Simulation summary

Calculations on bcc niobium metal with revPBE+D3 yield an elastic stiffness constant C33 of 274 GPa, an elastic stiffness constant C44 of 19.6 GPa and an elastic stiffness constant C66 of 19.6 GPa. Experimentally, it has a C44 of 28.7 GPa (single crystal, 300 K).